First-principles data

When GeNb2Te4 [P-1] is calculated with HSE, the computed band gap is 0.24 eV.

When the (100) surface of Mn2GeS4 [Pnma] (ending in Mn over 2 S, from the bulk band edges) is calculated with HSE, the surface electron affinity is 4.46 eV.

When tellurite (TeO2) (-1.6% uniaxial strain parallel to [001]) is calculated with DD-r2SCANH, the computed smallest direct gap is 4.056 eV. In the lab, unstrained TeO2 (Pbca) shows an optical gap of 3.7 eV (optical absorption).

When Gd2GeB2O8 [Pbcn] is calculated with r²SCAN, the vibrational free energy (50 K) is 91 meV/atom, the vibrational free energy (100 K) is 90 meV/atom, the vibrational free energy (200 K) is 82 meV/atom, the vibrational free energy (298 K) is 69 meV/atom, the vibrational free energy (600 K) is -2 meV/atom and the vibrational free energy (1000 K) is -148 meV/atom.

When Sr-site La in SrGaAlS4 [P4/nbm] is calculated with r2SCAN with HSE06 band edges (remark: further charges may be stable), the unpaired electrons (charge +1) is 0.00 and the unpaired electrons (charge 0) is 1.

We ran vdW-DF2 on the TiAu2 (101) surface [I4/mmm] (t_film = 9.5 Å) (remark: doubtful: it includes the strain energy of another functional's geometry) and found that its surface energy is 1.45 J/m².

When the NiAs-type ScTe (20-21) surface [P6_3/mmc] is calculated with r²SCAN, the work function is 3.15 eV.

We ran r²SCAN on BaTa2O6 [Pmma] and found that its electron density of states mass is 2.0 m_e, its effective density of conduction states at 300 K is 7.1e+19 per cm³, its distance to the next conduction band is 0.00 eV, its hole mass is 3.6 m_e, its hole density of states mass is 6.8 m_e and its effective density of valence states at 300 K is 4.4e+20 per cm³.

When P-site S in orthorhombic SiP [Cmc2_1] (4a (0, 0.0, 0.64)) is calculated with r2SCAN+rVV10 with HSE06 band edges, the emission width at 300 K (hole capture at charge -1) is 0.49 eV.

When CaLa2RuO6 [P21/c] is calculated with HSE, the electronic permittivity is 4.71, the refractive index is 2.17, the birefringence is 0.047, the reflectance below the gap is 0.136 and the electronic polarisability is 18.1 Å³ per formula unit.

We ran r2SCAN+rVV10 on OsBr3Cl2 [P-1] and found that its nearest neighbours (Os–Cl) is 2.25 Å and its nearest neighbours (Os–Br) is 2.38 Å.

We ran r²SCAN on V10Ge6C [P-31m] and found that its resistivity times mean free path along worst axis is 18.3 ×10⁻¹⁶ Ω m² and its spin polarisation of current is 5 %.

When PuCuPF [P4/nmm] is calculated with r²SCAN, the energy of formation is -1.98 eV per atom.

When the Cu–Ni exchange defect in NiRhCuZn [F-43m] (charge: 0) is calculated with r²SCAN, the energy to exchange two nearby atoms is -0.22 eV.

When Ag2GeF7 [C2/c] is calculated with r²SCAN, the nearest neighbours (Ge–F) is 1.79 Å and the nearest neighbours (Ag–F) is 2.07 Å.

We ran r2SCAN+U on Ni2GeO4 [Fd-3m] and found that its rms displacement along one axis at 298 K (Ni) is 0.062 Å, its rms displacement along one axis at 298 K (Ge) is 0.055 Å and its rms displacement along one axis at 298 K (O) is 0.068 Å.

We ran r²SCAN on SrNi2In [P6_3/mmc] and found that its volume is 21.8 Å³ per atom.

When TaCo6Ge6 [P6/mmm] is calculated with GGA-PBEsol (remark: without LO-TO splitting), the top optical phonon is 381 cm⁻¹.

We ran r²SCAN on SrCrAtO6 [P312] and found that its net moment is 0.00 μB per atom.

We ran r²SCAN on Y2Co2Ga [Cmmm] and found that its volume is 19.6 Å³ per atom.

When the (100) surface of LaRuAsO [P4/nmm] (8.2 Å film) is calculated with PBEsol+DMFT, the largest lasting moment of a d shell in the paramagnet is 0.254 μB, the largest instantaneous moment of a d shell is 1.517 μB and the mass enhancement of the quasiparticles is 1.216.

We ran r²SCAN on Co13Ni16 [I-43m] and found that its mean Bader charge (Co) is 0.08 e and its mean Bader charge (Ni) is -0.07 e.

We ran r²SCAN on SrFeN3 [Cmcm] and found that its electron density of states mass is 1.8 m_e, its effective density of conduction states at 300 K is 5.9e+19 per cm³, its distance to the next conduction band of its spin is 0.53 eV, its hole mass is 2.0 m_e, its hole density of states mass is 3.4 m_e and its effective density of valence states at 300 K is 1.5e+20 per cm³.

We ran GGA-PBEsol on NbNi2Si3 [P-4m2] (at the lattice parameters of VNi2Si3) and found that its lowest optical phonon at the zone centre (negative if imaginary) is 154.6 cm⁻¹.